First-principles data

At the rVV10 level, Ga2 S3 Te1 Tl2 (space group P3m1) (at a pressure of 1.5 GPa) (remark: without LO-TO splitting) shows an ω_max(Γ) of 262 cm^-1.
According to HSE06, ordered In0.5Al0.5Sb (space group R3m) (under uniaxial strain of +0.8% in the [11-20] direction) has a length of lattice vector a of 4.493 Å, a unit-cell parameter c of 44.04 Å, a mass per unit volume of 4.960 g/cc, an average nearest-neighbor distance ⟨dNN⟩ of 2.723 Å, a minimum first-shell distance around Sb of 2.665 Å and a maximum first-shell bond length around antimony of 2.834 Å.
At the r2SCAN and HSE06 level, Fe1 In1 La3 S7 (space group P63) (remark: signs depend on the cell's orientation) shows a piezoelectric matrix element d14 (strain-charge form) of -2.1 pC/N, a piezoelectric matrix element d15 (strain-charge form) of 1.6 pC/N, a piezoelectric matrix element d31 (strain-charge form) of 9.6 pC/N and a piezoelectric matrix element d33 (strain-charge form) of -29.0 pC/N.
According to r2SCAN+U, Co1 Nb2 O9 Ra3 (space group P-3m1) has a dNN(Nb–O) of 1.93 Å, a dNN(Co–O) of 2.18 Å and a dNN(Ra–O) of 2.92 Å.
At the r2SCAN level, ZrMoGe (space group Pnma) shows a resistivity ρ at 300 K of 40.0 μΩ-cm.
At the r2SCAN with HSE06 band edges level, substitutional vanadium on the Si site in N2 O1 Si2 (space group Cmc21) shows a donor level (+/0) above Ev of 2.07 eV, a donor level (+/0) below Ec of 4.54 eV, an acceptor level (0/-) above Ev of 3.63 eV, an acceptor level (0/-) below Ec of 2.98 eV, a double acceptor level (-/2-) above Ev of 6.42 eV and a double acceptor level (-/2-) below Ec of 0.18 eV.
According to r2SCAN, La3 O7 Te1 (space group Cmcm) has an unscreened Drude ħω_p of 1.49 eV, a minimum unscreened plasma energy over polarizations of 0.33 eV, a first (lowest) plasmon energy of 1.17 eV, an interband absorption edge of 3.36 eV, an energy width of the transparent range above the plasmon of 2.19 eV and a solar absorptance αs (opaque) of 82 %.
At the r2SCAN level, Ge1 In2 La1 (space group P4mm) shows a ⟨q_Bader⟩(La) of 1.41 e, a ⟨q_Bader⟩(In) of -0.17 e and a ⟨q_Bader⟩(Ge) of -1.07 e.
At the r2SCAN+SOC level, holes in Bi3AsSe3 (space group P21/m) (remark: The undoped crystal's own electrons and holes change the coefficient by 10 μV/K or more up to 10¹⁹ per cm³ at 300 K, up to 10²⁰ at 600 K and up to 10²⁰ at 900 K, and the second set's often at heavier doping and lower temperature too. Those values, of which some even have their sign reversed, hang on the gap, and on giving electrons and holes the same relaxation time. r2SCAN usually makes a gap too narrow. HSE06 gives these bands a gap of 0.04 eV) shows a peak thermoelectric power factor per relaxation time at 300 K for a thermopower magnitude of 100 μV/K or more of 6.3 ×10¹⁰ W/(m K² s) and a peak thermoelectric power factor per relaxation time at 600 K for a thermopower magnitude of 100 μV/K or more of 28 ×10¹⁰ W/(m K² s).
According to r2SCAN, Pd1 Rh3 Sn2 (space group Pmc21) has a volume per atom of 16.0 A^3/atom.
According to r2SCAN, Al1 Cu1 Ti1 (space group Imma) has a 44 component of the elastic stiffness tensor in Voigt notation of 94.7 GPa, a 55 component of the elastic stiffness tensor in Voigt notation of 89.6 GPa and a 66 component of the elastic stiffness tensor in Voigt notation of 86.6 GPa.
According to r2SCAN, Nb3WB4 (space group Pm) has an interband ε2 at 0.5 eV of 44, an interband ε2 at 0.75 eV of 44, an interband ε2 at 1 eV of 32, an interband ε2 at 1.25 eV of 27, an interband ε2 at 1.5 eV of 23 and an interband ε2 at 2 eV of 20.
At the r2SCAN level, ordered Ge0.1875Si0.8125 (space group P1) shows a B/G of 1.38, a longitudinal wave speed cL of 7.85 km s⁻¹, a transverse sound velocity of 4.77 km s⁻¹, an average acoustic velocity of 5.27 km s⁻¹, a Debye characteristic temperature of 572 K and a minimum lattice thermal conductivity of 1.3 W/m·K.
According to r2SCAN+rVV10, BaAu2Te2 (space group Pnma) has an average QTAIM atomic volume of Ba of 27.4 Å³, an average QTAIM atomic volume of Au of 25.8 Å³ and an average QTAIM atomic volume of Te of 32.6 Å³.
In experiments on CoSi (P213), the Debye temperature is 625 K (single crystal, from elastic constants, from measured low-temperature elastic constants). At the r2SCAN level, FeSi-type CoSi shows a B/G of 1.86, a longitudinal wave speed cL of 7.85 km s⁻¹, a transverse sound velocity of 4.39 km s⁻¹, an average acoustic velocity of 4.89 km s⁻¹, a Debye characteristic temperature of 664 K and a minimum lattice thermal conductivity of 1.9 W/m·K.
According to r2SCAN, Cl2 F1 P1 Zn3 (space group Pm) has a volume per atom of 21.3 A^3/atom.
At the r2SCAN level, In1 O4 P1 (space group I41/amd) shows a donor level depth EC − ED (hydrogenic model) of 77.99 meV, an aB* of a hydrogen-like donor of 10.0 Å and a total (electronic + ionic) dielectric constant ε0 for screening of a point charge of 9.4.
At the r2SCAN+rVV10 level, Bi1 Cl1 Se1 (space group Pnma) shows a formation energy relative to the convex hull of 0.0 meV atom⁻¹, a cohesion energy of 3.01 eV atom⁻¹, a mass per unit volume of 6.74 g/cc and an energy of formation including the spin-orbit interaction of -0.723 eV atom⁻¹.
According to r2SCAN+rVV10, MgAl2O4(111) deposited on BaZnO2(0001) has an ideal work of separation of 2.87 J m⁻², a shortest interatomic distance across the interface of 1.72 Å and a dipole-induced potential shift at the interface of -0.59 eV.
According to r2SCAN, B2 Mn2 Si1 (space group Cmmm) ((001)-plane biaxial strain: -0.8%) has a volume per atom of 8.3 A^3/atom.
At the r2SCAN level, Be13 La1 (space group Fm-3c) shows an average QTAIM atomic volume of La of 20.0 Å³ and an average QTAIM atomic volume of Be of 9.3 Å³.
According to r2SCAN+rVV10, C14H12O4S (space group Cc) has a ⟨q_Bader⟩(C) of 0.07 e, a ⟨q_Bader⟩(H) of 0.08 e, a ⟨q_Bader⟩(O) of -1.30 e and a ⟨q_Bader⟩(S) of 3.20 e.
At the r2SCAN+rVV10 level, K2Bi2SeS3 (space group P1) shows an average QTAIM atomic volume of K of 20.8 Å³, an average QTAIM atomic volume of Bi of 27.4 Å³, an average QTAIM atomic volume of Se of 38.3 Å³ and an average QTAIM atomic volume of S of 34.8 Å³.
According to r2SCAN, Au1 Hf1 Nb1 Ti1 (space group P4mm) has a modulus of rigidity of 41.9 GPa, a Young modulus of 115 GPa, a Poisson's ratio (μ) of 0.37, a mass per unit volume of 11.7 g/cc, a bulk modulus −V(∂P/∂V) of 146 GPa and a universal elastic anisotropy index of 1.6.
According to r2SCAN with HSE06 band edges, a native O interstitial in breyite (CaSiO3) (space group P-1) has a double donor level (2+/+) below Ec of 6.37 eV, a donor level (+/0) above Ev of 1.10 eV, a donor level (+/0) below Ec of 5.50 eV, an acceptor level (0/-) above Ev of 2.98 eV and an acceptor level (0/-) below Ec of 3.61 eV.
According to r2SCAN, Ga8 Ir1 Sc2 (space group P4/mmm) has a spectral width of the hyperbolic regime of 0.00 eV and a mean imaginary dielectric constant ε₂ due to interband transitions at wavelengths of 800 to 2500 nm of 37.
According to r2SCAN, K3Na(SO4)2 (space group P-3m1) has a cv at 298 K of 0.753 J/(g K).
According to r2SCAN, C2 Ga1 Sc4 Si1 (space group P-6m2) has an unscreened Drude ħω_p of 4.35 eV, a minimum unscreened plasma energy over polarizations of 0.35 eV, a first (lowest) plasmon energy of 13.17 eV, a plasmonic FOM (−Re ε/Im ε) at 633 nm of 0.17, a solar absorptance αs (opaque) of 46 % and a luminous transmittance T_lum for a 10 nm thin film of 35 %.
At the r2SCAN level, Co1 Cu2 Ni3 Sn2 (space group Fmmm) (at a pressure of 6 GPa) shows a density of electronic states g(E) within roughly 0.2 eV on either side of the Fermi level of 0.402 states/eV per atom.
According to r2SCAN+SOC, electrons in the conduction band of luzonite-type In0.25Ga0.75As (remark: The undoped crystal's own electrons and holes change the coefficient by 10 μV/K or more up to 10¹⁸ per cm³ at 900 K, and the second set's often at heavier doping and lower temperature too. Those values hang on the gap, and on giving electrons and holes the same relaxation time. r2SCAN usually makes a gap too narrow. HSE06 gives these bands a gap of 0.89 eV) has a peak thermoelectric power factor per relaxation time at 300 K for a thermopower magnitude of 100 μV/K or more of 0.76 ×10¹⁰ W/(m K² s) and a peak thermoelectric power factor per relaxation time at 600 K for a thermopower magnitude of 100 μV/K or more of 2.1 ×10¹⁰ W/(m K² s).
According to r2SCAN, Ba6 O18 Pt1 Ti5 (space group P3m1) (temp. 600 K) has a single-grain lattice thermal conductivity κl (a axis, 100 nm grain) of 1.6 W/m·K, a b-axis lattice thermal conductivity of a single 100 nm grain of 1.6 W/m·K and a phonon thermal conductivity in the c direction inside one 100 nm grain of 1.5 W/m·K.
At the r2SCAN level, Ge2 O7 Y2 (space group P43212) (temperature: 300) shows a 4ph scattering rate Γ_4ph normalised by the total rate for heat-carrying modes at 300 K (BTE with r2SCAN force constants) of 8.0 % and a MFP below which phonons contribute 50% of κ_lat at 300 K (r²SCAN, BTE) of 39.3 nm.